First-principles data

formula & space group & system & method & remark & result & expt. \\
\hline
monoclinic Sr5SeS4 & #12 & electrons in the conduction band & r2SCAN+SOC & - & Seebeck coefficient (1e+18 cm⁻³ doping, 300 K) -496 μV/K; Seebeck coefficient (1e+19 cm⁻³ doping, 300 K) -300 μV/K; Seebeck coefficient (1e+20 cm⁻³ doping, 300 K) -125 μV/K; Seebeck coefficient (1e+21 cm⁻³ doping, 300 K) -32 μV/K & - \\
cubic Ga4Rh4La3 & #217 & - & DFT-r2SCAN & - & interband part of Im ε(ω) at a photon energy of 0.5 eV 73; interband part of Im ε(ω) at a photon energy of 0.75 eV 34; interband part of Im ε(ω) at a photon energy of 1 eV 27; interband part of Im ε(ω) at a photon energy of 1.25 eV 19; interband part of Im ε(ω) at a photon energy of 1.5 eV 21; interband part of Im ε(ω) at a photon energy of 2 eV 15 & - \\
orthorhombic sulfur tetrabromide & #40 & - & r2SCAN+rVV10 & - & theoretical lowest direct bandgap 2.21 eV & - \\
monoclinic SnGe2O6 & #15 & - & DFT-HSE06 & - & theoretical energy gap 4.22 eV & - \\
ZrCr5P3 & P21/m & - & DFT-r2SCAN & - & 4d-projected electron count per Zr site in the occupied bands 3.2; centroid of the occupied Zr 4d PDOS (EF = 0) -2.92 eV; 3d-projected electron count per Cr site in the occupied bands 5.2; centroid of the occupied Cr 3d PDOS (EF = 0) -2.32 eV; 3p-projected electron count per P site in the occupied bands 3.7; centroid of the occupied P 3p PDOS (EF = 0) -5.03 eV & - \\
BaCa3Mg & Pm-3m & - & DFT-r2SCAN & - & formation energy per atom 0.04 eV atom⁻¹ & - \\
NaGeSbTe3 & P3m1 & - & DFT-r2SCAN & - & r2SCAN-calculated ε_inf 19.89 & - \\
rhombohedral Ga2HgSe2 & #166 & - & rev-vdW-DF2 & - & ρ 6.03 g/cm3; energy relative to competing phases 25 meV per atom & - \\
tetragonal NiPtNb2 & #139 & - & PBEsol+DMFT & - & theoretical energy gap 0.00 eV & - \\
monoclinic Sn7Au2Ni4 & #12 & - & DFT-r2SCAN & - & lightness in the CIE L*a*b* color space 82; color coordinate a* -1; b* coordinate in CIELAB colour space 2; CIELAB chroma C* 2 & - \\
monoclinic GaScY2N4 & #12 & - & DFT-PBEsol & - & average of the 6 shortest interatomic distances from the Ga site 2.266 angstrom & - \\
rhombohedral Sr6CaSnB6O18 & #148 & temperature: 300 K & DFT-r2SCAN & - & median MFP of heat-carrying phonons 19 nm; median speed of heat-carrying phonons 2.8 km/s; median phonon lifetime (heat-carrying modes) 4.9 ps & - \\
tetragonal GeSi3 & #122 & +1.5% [100] uniaxial strain & DFT-PBEsol & - & theoretical energy gap 0.36 eV & - \\
rhombohedral Al2Zn3S6 & #146 & electrons in the conduction band & HSE06+SOC & - & Seebeck coefficient (1e+18 cm⁻³ doping, 600 K) -403 μV/K; Seebeck coefficient (1e+19 cm⁻³ doping, 600 K) -214 μV/K; Seebeck coefficient (1e+20 cm⁻³ doping, 600 K) -89 μV/K & - \\
Mg3Ag2Zn2Ga4 & P-3m1 & - & DFT-r2SCAN & - & formation energy per atom -0.07 eV atom⁻¹ & - \\
monoclinic Ga2MgTeO6 & #15 & electrons in the conduction band & HSE06+SOC & - & Seebeck coefficient (1e+18 cm⁻³ doping, 900 K) -664 μV/K; Seebeck coefficient (1e+19 cm⁻³ doping, 900 K) -465 μV/K; Seebeck coefficient (1e+20 cm⁻³ doping, 900 K) -270 μV/K; Seebeck coefficient (1e+21 cm⁻³ doping, 900 K) -94 μV/K & - \\
trigonal sodium hexafluoroplatinate & #150 & - & DFT-HSE06 & - & high-frequency dielectric constant ε∞ 2.10; refractive index (RI) 1.45; Δn 0.026; sub-bandgap reflectance 0.034; electronic part of the polarisability (αel) 8.17 Å³ per formula unit & refractive index = 1.469 (single crystal, middle principal value) \\
orthorhombic IrMgGe & #62 & - & DFT-r2SCAN & - & formation energy per atom -0.53 eV atom⁻¹ & - \\
melt-quenched amorphous O62.5Al25Si12.5 & - & cobalt-on-aluminum substitution, site-averaged & DFT-HSE06 & this method missed its lab check; a learned potential made the glass; HSE06 spreads holes too much in silica; only 2 of 6 sites gave a value & vertical trap level above the valence band edge for q = 0 → +1 -0.53 eV; vertical transition level (0 → +1), depth below the conduction band minimum 6.19 eV & - \\
hexagonal WCoP2 & #194 & - & SOGGA & - & formation energy per atom -0.66 eV atom⁻¹ & - \\
triclinic MoCu2Te5 & #1 & - & r2SCAN+rVV10 & - & formation energy per atom -0.10 eV atom⁻¹ & - \\
tetragonal Zn2Pt9Zr & #123 & - & DFT-r2SCAN & - & worst-axis resistivity scaling figure of merit ρ0 × λ 19.4 ×10⁻¹⁶ Ω m² & - \\
Zr(0001) grown on Li2O(111), lattice match 2 & - & - & r2SCAN+rVV10 & - & minimum interfacial distance 2.00 angstrom; interface dipole barrier 2.28 eV & - \\
orthorhombic MoWGe4 & #65 & (010) surface, 16.4 Å slab & DFT-r2SCAN & - & WF 4.48 eV & - \\
monoclinic AuAg2PdBa6 & #14 & - & DFT-r2SCAN & - & theoretical energy gap 0.00 eV & - \\
MgZn2O3 & Imm2 & - & DFT-r2SCAN & - & energy above the ground-state hull 47 meV per atom; E_coh 4.23 eV atom⁻¹; ρ 4.76 g/cm3 & - \\
Ba3SrTa2O9 & P63/mmc & - & DFT-r2SCAN & - & mean atomic volume 16.6 Å³ per atom & volume = 16.34 Å³/atom (diffraction) \\
rutile (titanium dioxide) & - & gallium-on-titanium substitution adjacent to a magnesium-on-titanium substitution & DFT-HSE06 & sensitive to the host's soft mode; the host may rearrange around Ga_Ti–Mg_Ti(+2) & spin magnetic moment in the +2 charge state 3 μ_B & - \\
monoclinic HgNpO8Te2 & #12 & - & r2SCAN+rVV10 & - & Vzz at the Te nucleus -46.3 ×10²¹ V/m²; Te-site field-gradient asymmetry parameter 0.11 & - \\
monoclinic NbSr2N3 & #15 & temperature: 300 K & DFT-r2SCAN & - & cutoff frequency for 50% of the phonon heat transport in 100 nm grains 62 1/cm; cutoff frequency for 90% of the phonon heat transport in 100 nm grains 280 1/cm & - \\
tetragonal InAgGeTe4 & #82 & - & r2SCAN+rVV10 & - & band gap pressure coefficient -88.1 meV/GPa; theoretical change in band gap per unit volumetric strain 2.87 eV; theoretical logarithmic volume derivative of the minimum direct bandgap -1.05 eV; bulk modulus (K) 32.6 GPa & - \\
triclinic C10H13NaO9 & #2 & - & r2SCAN+rVV10 & - & Vzz at the Na nucleus -0.90 ×10²¹ V/m²; Na-site field-gradient asymmetry parameter 0.92; abs(CQ) for Na 2.26 MHz; highest zero-field quadrupole resonance frequency of the Na nuclei 1.28 MHz & - \\